DFT results

Crystal; Symmetry; Case; measured; Theory; Remark; Result
La2NiPdMn2Ge4; C222; -; -; GGA-PBEsol; -; "density of states N(E) averaged over approximately E_F ± 0.4 eV 0.649 states/eV per atom; spin polarisation of the electronic states near the Fermi level -1.79 %; G_VRH 52.14 GPa; isotropic Young's modulus in the Voigt–Reuss–Hill (VRH) scheme 134.6 GPa; largest normal-mode wavenumber at the simulation cell's Brillouin-zone center 256.1 cm^-1; largest on-site spin moment 3.185 μB"
wurtzite AlN; P63mc; B on Al's site next to S on N's site; -; HSE; -; "total magnetic moment in charge state +1 0 μB; total magnetic moment in charge state -1 0 μB"
SrBa2Ge2; C2/c, no. 15; -; -; r²SCAN; -; "Ba 5d contribution to N(E_F) in states per eV per Ba atom 0.052; Sr 4d contribution to N(E_F) in states per eV per Sr atom 0.062; Ge 4s contribution to N(E_F) in states per eV per Ge atom 0.004; Ge 4p contribution to N(E_F) in states per eV per Ge atom 0.075"
marcasite-type OsP2; -; -; volume 14.64 Å³/atom (diffraction); r2SCAN+rVV10; -; atomic volume 14.7 Å3/atom
Ag9In2Sn; P4/mmm; -; -; r²SCAN; metallic, and in good metals electrons carry most of the heat; "B/G ratio 3.89; compressional wave velocity 3.51 km/s; shear-wave speed c_s 1.54 km/s; average elastic wave velocity v_m 1.73 km/s; Debye characteristic temperature 195 K; κ_L,min 0.52 W/(m·K)"
amorphous Si50K30P12Na8 oxide; -; -; -; r2SCAN+rVV10; a learned potential made the glass; "specific heat capacity in the harmonic approximation at 500 K 0.923 J/(g K); specific heat capacity in the harmonic approximation at 600 K 0.972 J/(g K)"
Sc2MnFeRu2; Ama2; -; -; r²SCAN; -; "shear elastic modulus 48 GPa; modulus of elasticity in tension 129 GPa"
Na2YbP2O7; P-1; -; -; r²SCAN; -; "5d orbital population per Yb atom (occupied states) 0.8; occupied Yb 5d band center relative to the valence band maximum -8.40 eV; 4f orbital population per Yb atom (occupied states) 13.9; occupied Yb 4f band center relative to the valence band maximum -0.06 eV; 3p orbital population per P atom (occupied states) 1.0; occupied P 3p band center relative to the valence band maximum -10.09 eV"